Calculated properties

C13H12N4O (P-1, #2) by HSE06 -> theoretical Eg^dir 3.61 eV, bandgap calculated with spin–orbit coupling (SOC) 3.60 eV
Rb2Ag2SiS4 (C2/c, #15) by HSE06 -> theoretical Eg^dir 3.64 eV, bandgap calculated with spin–orbit coupling (SOC) 3.52 eV
SrUO2(SeO3)2 (P-1, #2) by r2SCAN -> theoretical Eg^dir 2.23 eV, bandgap calculated with spin–orbit coupling (SOC) 2.02 eV
Cs2Rb3KTa2O8 (P1) by PBE0 -> theoretical Eg^dir 5.87 eV, volumetric mass density 4.67 g/cm³, formation energy with respect to competing phases -3 meV per atom
WO3(N2O4) (P-1, #2) by r2SCAN+rVV10 -> theoretical Eg^dir 1.90 eV
GaTaO4 (C2/m) by HSE06 -> theoretical Eg^dir 5.61 eV, bandgap calculated with spin–orbit coupling (SOC) 5.42 eV, theoretical direct gap Eg,dir with spin-orbit coupling included 5.61 eV; vs measured: GaTaO4 (P2/c): band gap = 4.61 eV (powder, diffuse reflectance)
C12H13NO6 (P-1, #2) by r2SCAN+rVV10 -> theoretical Eg^dir 2.88 eV
CsK2MgBr5 (Immm) by HSE06 -> theoretical Eg^dir 5.15 eV, bandgap calculated with spin–orbit coupling (SOC) 5.08 eV
RuO2F (Pnna, #52) by HSE06 -> theoretical Eg^dir 2.48 eV
Cu2RhF6 (Pnnm) by HSE06 -> theoretical Eg^dir 0.18 eV
chalcopyrite CdSnAs2 (I-42d, #122) by HSE06 -> theoretical Eg^dir 0.21 eV, bandgap calculated with spin–orbit coupling (SOC) 0.12 eV; vs measured: band gap = 0.26 eV (chalcopyrite, 298 K), band gap = 0.22 eV (polycrystal, 98% dense, thermal activation of high-temperature resistivity)
CsEuMnO3 (Cmcm, #63) by HSE06 -> theoretical Eg^dir 1.66 eV
C13H19BO3 (P-1, #2) by HSE06 -> theoretical Eg^dir 5.05 eV, bandgap calculated with spin–orbit coupling (SOC) 5.01 eV
HgCd2O3 (R-3m, #166) by GW (G0W0 from r2SCAN) -> theoretical Eg^dir 1.45 eV, quasiparticle renormalization factor Z at the VBM 0.72, quasiparticle weight at the conduction band minimum 0.80, bandgap calculated with spin–orbit coupling (SOC) 1.32 eV, theoretical direct gap Eg,dir with spin-orbit coupling included 1.47 eV
InSeI (P3m1, #156) by HSE06 -> theoretical Eg^dir 2.42 eV, bandgap calculated with spin–orbit coupling (SOC) 1.94 eV, theoretical direct gap Eg,dir with spin-orbit coupling included 2.21 eV
Mg2In2Te5 (P-3m1, #164) by HSE06 -> theoretical Eg^dir 1.15 eV, bandgap calculated with spin–orbit coupling (SOC) 0.88 eV, theoretical direct gap Eg,dir with spin-orbit coupling included 0.88 eV
CdZnO2 (Pmn2_1, #31) by HSE06 -> theoretical Eg^dir 1.61 eV
Sr2CaWO6 (P2_1/c, #14), on the r2SCAN structure by HSE06 -> theoretical Eg^dir 4.70 eV; vs measured: band gap = 3.6 eV (powder, diffuse reflectance)
C15H18N2O3 (P-1, #2) by HSE06 -> theoretical Eg^dir 2.87 eV, bandgap calculated with spin–orbit coupling (SOC) 2.85 eV
Zn3Mn3O8 (C2/m) by HSE06 -> theoretical Eg^dir 1.89 eV
C5H11Cl2O3V (P-1, #2) by HSE06 -> theoretical Eg^dir 3.54 eV, bandgap calculated with spin–orbit coupling (SOC) 3.54 eV
Rb2VCl6 (Immm, #71) by HSE06 -> theoretical Eg^dir 2.32 eV
CrHf3N5 (Cmcm, #63) by r2SCAN -> theoretical Eg^dir 0.99 eV
C16H17N3O3 (P-1, #2) by r2SCAN+rVV10 -> theoretical Eg^dir 3.52 eV
SrGe(BO3)2 (R-3, #148) by HSE06 -> theoretical Eg^dir 6.81 eV
Na6H5F (C2/m, #12) by HSE06 -> theoretical Eg^dir 5.50 eV, bandgap calculated with spin–orbit coupling (SOC) 5.23 eV
Na2PrErSe4 (P2/m) by r2SCAN+rVV10 (remark: 4f levels left out) -> theoretical Eg^dir 2.08 eV
Cu3Fe2(SeO3)6 (P2_1/c, #14) by HSE06 -> theoretical Eg^dir 3.36 eV
Ag2In2GeSe6 (Cc, #9) by HSE06 -> theoretical Eg^dir 1.36 eV, bandgap calculated with spin–orbit coupling (SOC) 1.34 eV; vs measured: band gap = 1.62 eV (100 K, optical absorption edge)
Ra2PbF6 (Immm) by HSE06 -> theoretical Eg^dir 6.66 eV, bandgap calculated with spin–orbit coupling (SOC) 5.80 eV, theoretical direct gap Eg,dir with spin-orbit coupling included 6.22 eV
Li3MnRhO6 (C2, #5) by r2SCAN+U -> theoretical Eg^dir 0.17 eV
NaCaGd2Y3O5Br2Cl4 (Cm) by HSE06 -> theoretical Eg^dir 0.90 eV